DFT results

Within r2SCAN meta-GGA, rhombohedral AlFe4 (R-3m, no. 166) is found to have a volume of 12.0 Å³/atom.
tetragonal strontium aluminum tantalate (Sr2AlTaO6) (P4/mcc, no. 124) was studied in SevenNet-l3i5 (machine-learned potential), where its volume equals 12.3 Å³/atom.
Within r2SCAN meta-GGA, LaYIr4 (R-3m) is found to have a volume of 18.5 Å³/atom.
Within r2SCAN meta-GGA, orthorhombic Zn2RbP3 (Imm2, no. 44) is found to have a volume of 23.0 Å³/atom.
Within r2SCAN meta-GGA, hexagonal aluminium orthophosphate (AlPO4) (P6_3mc, no. 186) is found to have a volume of 17.5 Å³/atom. When AlPO4 (P3121) is measured, the volume is 12.86 Å³/atom (diffraction).
Within DFT (PBE), tetragonal Al3PAs2 (I-4m2, no. 119) is found to have a volume of 22.6 Å³/atom.
tetragonal Re4Nb3TiC2 (P4mm, no. 99) (spin polarization neglected) was studied in r2SCAN meta-GGA, where its volume equals 13.8 Å³/atom.
hexagonal close-packed metallic silver (3 GPa) was studied in r2SCAN meta-GGA, where its volume equals 16.8 Å³/atom. When Ag (P63/mmc) at ambient pressure is measured, the volume is 17.81 Å³/atom (diffraction).
Within r2SCAN+rVV10, tetragonal AcBaTe2 (P4/mmm, no. 123) is found to have a volume of 39.4 Å³/atom.
orthorhombic Sn2CdCaO6 (Imm2, no. 44) was studied in HSE06 hybrid DFT, where its volume equals 12.3 Å³/atom.
monoclinic AlGa3N3P (Cm, no. 8) was studied in PET-MAD-S 1.6 (machine-learned potential), where its volume equals 13.1 Å³/atom.
Within r2SCAN meta-GGA, rhombohedral CuAc2 (R-3m, no. 166) is found to have a volume of 35.9 Å³/atom.
monoclinic ferric orthophosphate (FePO4) (C2, no. 5) was studied in r2SCAN meta-GGA, where its volume equals 18.7 Å³/atom. As measured, FePO4 (P3121) has a volume of 13.62 Å³/atom (173 K, diffraction).
Within r2SCAN+U, cubic GaCeCs2I6 (Fm-3m, no. 225) is found to have a volume of 49.9 Å³/atom.
hcp Y (P63/mmc) was studied in DFT (PBEsol), where its volume equals 31.2 Å³/atom. Experimentally, it has a volume of 33.79 Å³/atom (diffraction).
Within DFT (PBEsol), cubic RhMg2As (Fm-3m, no. 225) is found to have a volume of 16.3 Å³/atom.